Crystal & Symmetry & Case & Theory & Remark & Result & measured \\
\hline
ferroelectric Al2BaO4 & - & - & r2SCAN & - & calculated direct gap Eg^dir 4.81 eV & optical gap 6.5 eV (roughly, at 10 K, by ultraviolet excitation spectroscopy, on a powder) \\
LiHfPtAl & F-43m & - & HSEsol & - & calculated direct gap Eg^dir 2.58 eV; calculated Eg (with SOC) 1.88 eV; mass density 11.10 g/cm3; E_compound − E_competing phases -114 meV atom⁻¹ & - \\
Ba3PtO4 & I4/mmm & - & HSE06 & - & calculated direct gap Eg^dir 3.07 eV & - \\
monoclinic V2Zn4O9 & P21 & - & HSE06 & - & calculated direct gap Eg^dir 4.27 eV; mass density 4.60 g/cm3; E_compound − E_competing phases 17 meV atom⁻¹ & - \\
cubic AlIrTcTa & F-43m & - & HSE06 & - & calculated direct gap Eg^dir 1.03 eV; calculated Eg (with SOC) 0.31 eV; calculated lowest direct bandgap including spin-orbit interaction 0.95 eV & - \\
Ba3Dy2P4S16 & Pbcn & on the r2SCAN structure & HISS & 4f levels left out & calculated direct gap Eg^dir 3.87 eV & - \\
Ba9Cd4Sb8Te & Pbam & - & HSE06 & - & calculated direct gap Eg^dir 0.50 eV & - \\
PdPtBr6 & P-31m & - & HSE06 & - & calculated direct gap Eg^dir 1.87 eV & - \\
triclinic Cd2B2O5 & P-1 & - & HSE06 & - & calculated direct gap Eg^dir 4.38 eV; calculated Eg (with SOC) 4.36 eV & - \\
monoclinic Ag4KF7 & Cm & - & r2SCAN & - & calculated direct gap Eg^dir 0.73 eV & - \\
rhombohedral Cr6PdS8 & R-3 & - & HSE06 & - & calculated direct gap Eg^dir 0.86 eV & - \\
orthorhombic CuLa2RbSe4 & Cmcm & - & HSE06 & - & calculated direct gap Eg^dir 1.86 eV; calculated Eg (with SOC) 1.78 eV & - \\
AgCdCl6 & P-1 & - & HSE06 & - & calculated direct gap Eg^dir 1.57 eV & - \\
triclinic C22H36N4O12 & P-1 & - & r²SCAN+rVV10 & - & calculated direct gap Eg^dir 2.99 eV & - \\
orthorhombic ZnBaOS & Cmcm & - & PBE+D3 & - & calculated direct gap Eg^dir 2.42 eV & - \\
AgTcCl4 & P-1 & - & HSE06 & - & calculated direct gap Eg^dir 2.62 eV & - \\
monoclinic Na2YbC2O6F & C2/c & - & HSE06 & - & calculated direct gap Eg^dir 4.14 eV & - \\
cubic AlF3 & Im-3 & - & HSE06 & - & calculated direct gap Eg^dir 10.41 eV; calculated Eg (with SOC) 10.41 eV & AlF3 (R-3c): band gap 11.0 eV (approximate value) \\
Bi2InTaO7 & Imma & - & HSE06 & - & calculated direct gap Eg^dir 3.24 eV; calculated Eg (with SOC) 2.84 eV; calculated lowest direct bandgap including spin-orbit interaction 2.84 eV & Bi2InTaO7 (Fd-3m): band gap 2.81 eV \\
CaTcO3 & Pnma & - & HSE06 & - & calculated direct gap Eg^dir 2.64 eV; mass density 5.36 g/cm3 & - \\
YAgSeS & P21 & - & HSE06 & - & calculated direct gap Eg^dir 1.94 eV; calculated Eg (with SOC) 1.93 eV & - \\
tetragonal BeAg2SiS4 & I-4 & - & r2SCAN & - & calculated direct gap Eg^dir 2.85 eV & - \\
Cd3NpO6 & R-3 & - & r2SCAN & - & calculated direct gap Eg^dir 2.18 eV & - \\
monoclinic LaCs3F6 & C2/m & - & HSE06 & - & calculated direct gap Eg^dir 7.70 eV; calculated Eg (with SOC) 7.61 eV & - \\
cubic Tl3TeF & Pm-3m & - & HSE06 & - & calculated direct gap Eg^dir 1.07 eV; calculated Eg (with SOC) 0.18 eV; calculated lowest direct bandgap including spin-orbit interaction 0.80 eV & - \\
tetragonal In2GeTe & I-42d & - & r²SCANh & - & calculated direct gap Eg^dir 0.60 eV; mass density 5.50 g/cm3; E_compound − E_competing phases -15 meV atom⁻¹ & - \\
hexagonal W2Rb3Cl9 & P63/mmc & - & HSE06 & - & calculated direct gap Eg^dir 3.18 eV & - \\
monoclinic SbAsOSeS & P21 & - & r²SCAN+D4 & - & calculated direct gap Eg^dir 2.25 eV & - \\
monoclinic GdCl3 & C2/m & - & HSE06 & - & calculated direct gap Eg^dir 6.03 eV & - \\
monoclinic BaMo2O14P3 & Cc & - & HSE06 & - & calculated direct gap Eg^dir 2.03 eV & - \\
Tl2MnSnCl6 & R-3 & - & HSE06 & - & calculated direct gap Eg^dir 3.43 eV; calculated Eg (with SOC) 3.19 eV & - \\
monoclinic V3Na2O7 & C2/m & - & HSE06 & - & calculated direct gap Eg^dir 2.44 eV & - \\